Computed values

formula & symmetry & case & theory & result & experiment \\
\hline
CaZn2P2 (calcium zinc phosphide) & P-3m1 & -2% [0001] uniaxial strain & r2SCAN & volume 18.8 Å³ per atom & unstrained CaZn2P2 (P-3m1): volume 19.31 Å³/atom (diffraction) \\
Hf4Al3 & Cmmm & Cd substituting for Al, 1 in 12 & PBEsol & lattice constant a 5.330 Å; lattice constant b 9.213 Å; lattice constant c 5.348 Å; mean distance from the doped site to its 12 nearest neighbours 2.939 Å; change in volume per atom 0.552 % & - \\